DFT results

According to DFT-r2SCAN, La6GaSn2 (P-62m) has an average volume of lanthanum atoms by Bader partitioning of 29.8 Å³, an average volume of gallium atoms by Bader partitioning of 35.4 Å³ and an average volume of tin atoms by Bader partitioning of 44.0 Å³. At the r2SCAN+rVV10 level, a P63/mmc magnesium (10-10)/C2/m arsenic telluride (100) stack shows a shortest interatomic distance across the interface of 2.58 Å and an interfacial dipole of -0.69 eV. At the HSE06+SOC level, positive charge carriers (holes) in Pd3PtS4 (P42/m) shows a (PF/τ)_max (300 K) of 17 ×10¹⁰ W/(m K² s), a (PF/τ)_max (600 K) of 31 ×10¹⁰ W/(m K² s) and a (PF/τ)_max (900 K) of 41 ×10¹⁰ W/(m K² s). According to DFT-r2SCAN, Ti3VReNiO (I41md) has a modulus of elasticity in shear of 100 GPa and a modulus of elasticity of 259 GPa. According to DFT-HSE06, RbLiNpBr5 (C2/c) has a computed Eg^dir of 3.79 eV. At the r2SCAN+U level, BaBe2MnF8 (C2/m) shows a saturation magnetic polarisation Js of 0.35 T. According to DFT-r2SCAN, Nb2VCo9 (P4/mmm) has a minimum Co–Co interatomic distance of 2.46 Å, a nearest-neighbour bond length d(V–Co) of 2.46 Å and a nearest-neighbour bond length d(Nb–Co) of 2.54 Å. According to DFT-r2SCAN, SrPd2InGa (P4/nmm) has an ε″ (interband, 0.5 eV) of 87, an ε″ (interband, 0.75 eV) of 53, an ε″ (interband, 1 eV) of 31, an ε″ (interband, 1.25 eV) of 23, an ε″ (interband, 1.5 eV) of 19 and an ε″ (interband, 2 eV) of 8.9. According to HSE06+D3(BJ), a 2D slab of Ta7Se12 (C2/m) (2 layers) has a work function Φ of 5.61 eV. According to r2SCAN+SOC, laurite (RuS2) (remark: The undoped crystal's own electrons and holes change the coefficient by 10 μV/K or more up to 10¹⁸ per cm³ at 600 K and up to 10¹⁹ at 900 K, and the second set's often at heavier doping and lower temperature too. Those values, of which some even have their sign reversed, hang on the gap, and on giving electrons and holes the same relaxation time. r2SCAN usually makes a gap too narrow. HSE06 gives these bands a gap of 1.72 eV) has a carrier concentration n = p in the undoped material at 600 K of 4.5e+16 cm^-3 and a carrier concentration n = p in the undoped material at 900 K of 1.4e+18 cm^-3. According to DFT-r2SCAN, Bi3TcO7 (P21) has an absolute local spin moment on Tc including SOC of 1.14 μB and a total spin magnetization with SOC of 1.98 μB per formula unit. At the DFT-HSE06 level, Mg2SnO4 (C2/m) shows a computed bandgap of 4.22 eV. According to DFT-r2SCAN, Cr3Fe (Cmmm) has an average interband ε₂ between 800 and 2500 nm of 33. At the DFT-HSE06 level, Ba2TaN3 (Cmce) shows an ion-clamped dielectric constant of 5.40, a refractive index of 2.32, a n_max − n_min of 0.056, a normal-incidence reflectivity from ε∞ of 0.158 and a clamped-ion polarisability of 17.3 Å³ per formula unit. According to DFT-PBEsol, Pt3CuAl2 (P4/mmm) has a ρλ along the c-axis of 26.50 10⁻¹⁶ Ω m². At the DFT-r2SCAN level, clinohedrite (CaZnSiO4·H2O) (remark: signs depend on the cell's orientation) shows a Pockels tensor component r23 of 1.04 pm/V, a Pockels tensor component r51 of -0.82 pm/V, a Pockels tensor component r11 of -0.78 pm/V, a Pockels tensor component r13 of -0.70 pm/V, a Pockels tensor component r42 of 0.64 pm/V and a Pockels tensor component r62 of -0.46 pm/V. According to HSE06+D3, HgCl2 (Pnma) has a cell parameter a of 12.654 Å, a unit-cell edge length b of 5.914 Å and a unit cell dimension c of 4.339 Å. When it is measured, a = 12.735, b = 5.963, c = 4.325 Å (diffraction, on the paper's own axes). According to r2SCAN+rVV10, Eu2O(OH)2 (P-3m1) has a computed band gap energy Eg of the free-standing monolayer of 0.00 eV and a computed monolayer Eg (gapped spin channel) of 4.66 eV. According to DFT-r2SCAN, Y3Ni2In4 (P-6) (remark: metallic, and in good metals electrons carry most of the heat) has a B/G of 1.82, a P-wave velocity VP of 4.45 km s⁻¹, a shear sound velocity of 2.51 km s⁻¹, a Debye-averaged speed of sound of 2.79 km s⁻¹, a Debye temperature TD of 298 K and a minimal lattice thermal conductivity (k_min) of 0.68 W/m·K. At the HSE06+SOC level, electron carriers in Mg3Sb2 (P-3m1) shows a 900 K Seebeck coefficient when doped to 1e+18 carriers per cubic centimeter of -224 μV/K, a 900 K Seebeck coefficient when doped to 1e+19 carriers per cubic centimeter of -386 μV/K, a 900 K Seebeck coefficient when doped to 1e+20 carriers per cubic centimeter of -250 μV/K and a 900 K Seebeck coefficient when doped to 1e+21 carriers per cubic centimeter of -96 μV/K. According to DFT-PBEsol, SmIr2Sn2 (I4/mmm) has a calculated density of 12.03 g/cm^3, an average distance from each atom to its closest neighbor of 2.749 Å, a cell parameter a of 4.337 Å, a unit cell dimension c of 11.34 Å and a ⟨d⟩ from the Sn site to its 5 NNs of 2.640 Å. According to DFT-r2SCAN, Y2IrSe (R-3m) has a volume-normalised absorption cross-section of a small spherical particle in water over 400–700 nm of 15 μm²/μm³ and a volume-normalised absorption cross-section of a small spherical particle in water over 700–1350 nm of 8.3 μm²/μm³. At the DFT-r2SCAN level, Hf2WPd (P4/mmm) shows a bulk modulus K of 170 GPa. At the DFT-r2SCAN level, LaCu2Al (R-3m) shows a bulk modulus K of 77 GPa. According to r2SCAN shifted to the HSE06 gap, RbKCl2F2 (I4mm) has a computed blueshift of the absorption onset from the bandgap of 0.49 eV, a direct absorption onset at α = 10 μm⁻¹ of 5.02 eV, an α_dir(589 nm) of 0.00 per μm and a photovoltaic efficiency limit of a 0.5 μm film from direct optical transitions of 0.0 %. According to rMS-RPBEl, Sc3Cu2Zn (P4/mmm) (+0.5% uniaxial strain along [110]) has an average volume per atom of 17.9 Å³/atom. At the DFT-PBEsol level, Mo2Ru4RhAl (R-3m) shows a lowest zone-center optical phonon frequency (negative if imaginary) of 103.9 cm-1. According to DFT-r2SCAN, V2WCr (F-43m) has a V 3d PDOS at EF (states/eV/V atom) of 1.12, a W 5d PDOS at EF (states/eV/W atom) of 0.40 and a Cr 3d PDOS at EF (states/eV/Cr atom) of 0.76. According to DFT-PBEsol, BaSr3Li4Sb4 (C2/m) (remark: without LO-TO splitting) has a highest phonon wavenumber at q = 0 (without LO–TO splitting) of 380 cm-1. According to DFT-r2SCAN, Ca2CoRhN2 (Pmmm) has a Ca 3d PDOS at EF (states/eV/Ca atom) of 0.11, a Co 3d PDOS at EF (states/eV/Co atom) of 0.65, a Rh 4d PDOS at EF (states/eV/Rh atom) of 0.62 and a N 2p PDOS at EF (states/eV/N atom) of 0.14. At the r2SCAN shifted to the HSE06 gap level, CaPtF5 (C2/c) shows a n(0) of 1.75, an ion-clamped dielectric constant of 3.06, an index of refraction n for 589 nm light of 1.91, a long-wavelength birefringence of 0.487, an optical birefringence at 589 nm of 0.842 and a direct absorption onset at α = 1 μm⁻¹ of 3.05 eV. At the Boltzmann equation in r2SCAN level, YHfCoAs2 (P63mc) shows a proportion of κL due to wave-like phonon tunnelling at room temperature (Boltzmann equation, r2SCAN) of 1.10 %, a κL anisotropy (max/min) at room temperature from the r²SCAN phonon BTE of 1.55, a lowest directional κL at room temperature (r2SCAN, phonon BTE) of 5.90 W/m·K, a mean phonon Γ/ω at room temperature (r2SCAN BTE) of 0.58 % and an orientationally averaged κ_lat at room temperature from r2SCAN of 8.1 W/m·K.